First-principles data

| Crystal | Symmetry | Case | measured | Theory | Remark | Atomic volume [A^3/atom] |
|---|---|---|---|---|---|---|
| Al1 S21 Si3 Y9 | R3 | - | - | DFT (r2SCAN) | - | 21.0 |
| Hf2 Ru1 | P4/mmm | - | - | optB86b-vdW | - | 18.3 |
| Pd2 Te3 | P-3m1 | - | - | r2SCAN+rVV10 | - | 23.2 |
| Ba6Si | P21/c | - | - | DFT (r2SCAN) | - | 55.8 |
| ZrSiS | P4/nmm | -3% biaxial strain in the (110) plane | unstrained ZrSiS (P4/nmm): volume 16.95 Å³/atom (diffraction) | DFT (r2SCAN) | - | 16.3 |
| Ga1 Gd1 O3 | Pnma | - | - | PBE0 | - | 11.2 |
| nine-layer rhombohedral BaRuO3 | - | -1% biaxial strain parallel to (0001) | unstrained BaRuO3 (R-3m): volume 13.78 Å³/atom (diffraction) | DFT (r2SCAN) | - | 13.6 |
| 1T-TiS2 | P-3m1 | - | volume 19.14 Å³/atom (diffraction) | optB88-vdW | - | 19.3 |
| spinel Na2MoO4 | - | - | volume 13.50 Å³/atom (298 K, diffraction) | hybrid DFT (HSE06) | - | 13.5 |
| Ag2 O4 Pb1 Zn1 | I-4 | - | - | GAM | doubtful: it relaxed to a cell whose proportions differ from the given one's by over 8% | 17.1 |
| Ba5 P1 | P4/mmm | - | - | DFT (r2SCAN) | - | 52.9 |
| As3 Cd5 Cl1 O12 | P6_3/m | - | - | DFT (r2SCAN) | - | 13.7 |
| Cu1 Mo1 Pd2 | I4/mmm | - | - | EAM (force field) | - | 14.8 |
| La2 Pd1 Te1 | R-3m | - | - | PET-OMat-S (machine-learned potential) | - | 31.5 |
| Al1 Au1 Ce1 | Pnma | - | - | DFT (r2SCAN) | - | 22.4 |
| Cs1 In9 Rb2 | I-4m2 | - | - | DFT (PBEsol) | - | 34.4 |
| Ga1 Ni1 Zr1 | P-62m | - | - | DFT (r2SCAN) | - | 15.5 |
| Zn3In4 | P6/mmm | - | - | DFT (r2SCAN) | - | 21.5 |
| Ag1 Al4 Zn7 | P-3m1 | - | - | DFT (r2SCAN) | - | 15.2 |
| double perovskite Ba2ErRuO6 | - | - | - | DFT (r2SCAN) | - | 14.4 |
| CsUVO6 | P21/c | - | volume 17.31 Å³/atom (diffraction) | DFT (r2SCAN) | - | 17.6 |
| Ca2 S3 Te2 Zn3 | R3m | - | - | DFT (r2SCAN) | - | 27.9 |
| Mg1 Pt1 Y1 | P-62m | - | - | DFT (r2SCAN) | - | 21.2 |
| Mg4 Ni1 Rh1 | P4/mmm | - | - | r2SCAN+SOC | - | 16.7 |
| Cl6 Fr3 Ti1 | C2/c | - | - | r2SCAN+U+rVV10 | - | 37.8 |
| Ba2Pt3 | P-3m1 | - | - | HISS | - | 34.2 |
| Se3 Sr4 Te1 | P2/c | - | - | r2SCAN+rVV10 | - | 32.0 |
| Ca2Cu2SiGe | P-6m2 | - | - | hybrid DFT (HSE06) | doubtful: it relaxed to a cell whose proportions differ from the given one's by over 8% | 21.0 |
| Br12 Ca1 Mn5 | C2/m | - | - | r2SCAN+U+rVV10 | - | 27.8 |
| ThTe2 | P-3m1 | - | - | r2SCAN+rVV10 | - | 40.0 |
| Ba2 Nb2 O7 | C2/m | [010] axis strained uniaxially by +1.5% | - | DFT (PBEsol) | - | 20.1 |
| Al10 Be1 Ge1 O24 Zn6 | C2 | - | - | DFT (r2SCAN) | - | 9.4 |